## Mo3NbN4 [P-6m2, hexagonal]
DFT-PBEsol results
lowest optical phonon at the zone centre (negative if imaginary): 132.4 cm⁻¹

## MgSn [P4/mmm], wavelength: 532, thickness: 10
DFT-PBEsol results
least plasma energy over polarisations: 8.08 eV
reflectance at 532 nm: 78 %
plasmonic quality −ε1/ε2 at 532 nm: 1.42
lightness L*: 90
redness a*: -2
yellowness b*: 5

## PbBaSi2O6 [Cmcm, orthorhombic]
DFT-HSE06 results
calculated least direct gap: 5.61 eV

## RbInSe2 (rubidium indium diselenide) [R-3m, rhombohedral]
WC results
hole mass (harmonic mean over directions): 0.529 m_e

## PbBa2O3 [C2, monoclinic]
DFT-r2SCAN results
density: 7.09 g/cm³
cohesive energy: 4.83 eV/atom

## PbPtSeTe [R3m]
DFT (LDA) results
formation energy: -0.3 eV/atom

## ZnLa [Pm-3m, cubic]
revTPSS results
volume: 25 Å³/atom
experiment: volume = 26.37 Å³/atom (diffraction)

## As (arsenic) [R3m, rhombohedral]
r²SCAN+rVV10 results
calculated band gap: 0.0 eV
experiment: As (amorphous): band gap = 1.18 eV (300 K)

## TiNbMn2Ga [I4mm]
DFT-r2SCAN results
shear modulus: 61 GPa
Young's modulus: 159 GPa

## Li2NaBN2 [I4/mmm, tetragonal]
a calculation of effective masses (r²SCAN on HSE06's structure, without spin-orbit coupling) results
hole mass in the lightest direction: 0.70 mₑ
hole mass in the heaviest direction: 1.84 mₑ
holes' distance to the next band at their edge: 0.00 eV
least vertical distance from the electrons' band to the next, near its edge, in r2SCAN: 2.58 eV
holes' least distance to the next band, among the states near their edge: 0.00 eV

## chalcopyrite copper gallium diselenide
r²SCAN with spin-orbit coupling results
split-off energy of the valence edge in r2SCAN: 0.141 eV
spin splitting at the valence edge in r2SCAN: 3 meV
Rashba coefficient of the valence edge in r2SCAN: 0.15 eV Å
share of the valence edge's spins on one axis in r2SCAN: 50 %
overall share of the valence edge's spins on one axis in r2SCAN: 50 %

## Ti2MgLiN [P3m1, trigonal]
DFT-PBEsol results
magnetic moment: 0.0 μB/atom

## Si2GeSn [Fmm2, orthorhombic]
TPSS results
remark: doubtful: it includes the strain energy of another functional's geometry
formation energy: 0.2 eV/atom

## InMgCl3 [Pnma, orthorhombic]
r²SCAN+rVV10 results
magnetic moment: 0.0 μB/atom

## Ta2O5 (tantalum pentoxide) [Pmm2, orthorhombic], +1.2% biaxial strain in the (001) plane
PW91 results
calculated band gap: 1.9 eV
experiment: unstrained Ta2O5 (Amm2): band gap = 4.0 eV (powder, diffuse reflectance)

## MnSrCl5 [Pmmm, orthorhombic]
r²SCAN+U results
magnetic moment: 0.0 μB/atom

## NaCl-type barium selenide
DFT-PBEsol results
electron effective mass: 0.39 m_e

## Co4NaS4 [I4/m, tetragonal]
DFT-r2SCAN results
density: 4.01 g/cm³
energy above competing phases: 122 meV/atom
cohesive energy: 4.03 eV/atom
states at Fermi level: 0.35 per eV per atom

## Nb4AgLaO12 [P2, monoclinic]
DFT-PBEsol results
density: 5.64 g/cm³

## BiCl3 (bismuth chloride) [P63/m, hexagonal]
DFT-r2SCAN results
density: 4.90 g/cm³
energy above competing phases: 27 meV/atom
cohesive energy: 2.67 eV/atom
experiment: BiCl3 (Pna21): cohesive energy = 951.2 kJ/mol (298.15 K, enthalpy of atomisation at 298 K); BiCl3 (phase not stated): density = 4.75 g/cm³ (298 K)

## MoMgPbSrO6 [I-4, tetragonal]
r²SCAN+rVV10 results
formation energy: -2.5 eV/atom

## Nb2Se3S [P3m1]
optB86b-vdW results
density: 5.86 g/cm³
states at Fermi level: 1.016 per eV per atom

## GaZrRh2 [I4/mmm, tetragonal]
DFT-r2SCAN results
magnetic moment: 0.0 μB/atom

## GaAuPdSb [P3m1, trigonal], on the lattice of PdAuSnSb
WC results
density of states within about 0.2 eV of the Fermi level: 0.478 states/eV per atom
mean Fermi velocity: 6.790 10⁵ m/s